Calculated properties

1T-HfSe2 (space group P-3m1), sheet, 2 layers by DFT (LDA) → cleavage energy 0.24 J/m²
rock-salt hafnium carbide, -1.5% uniaxial deformation along [001] by PET-OMAD-S (machine-learned potential) → lowest optical phonon frequency at Γ (imaginary shown as negative) 391.0 1/cm
bcc germanium by DFT-r2SCAN → mass density 6.45 g cm⁻³, energy above the lowest-energy combination of other phases 583 meV/atom, E_coh 3.30 eV atom⁻¹, electronic density of states at the Fermi level N(EF) 0.47 per eV per atom [experiment: Ge (cubic, Fd-3m): density 5.323 g/cm³ (298 K); Ge (diamond structure, Fd-3m): cohesive energy 3.85 eV per atom (single crystal)]
zinc-blende indium nitride by r²SCAN+rVV10 → volume per atom 15.5 Å³/atom [experiment: InN (P63mc): volume 15.39 Å³/atom (diffraction)]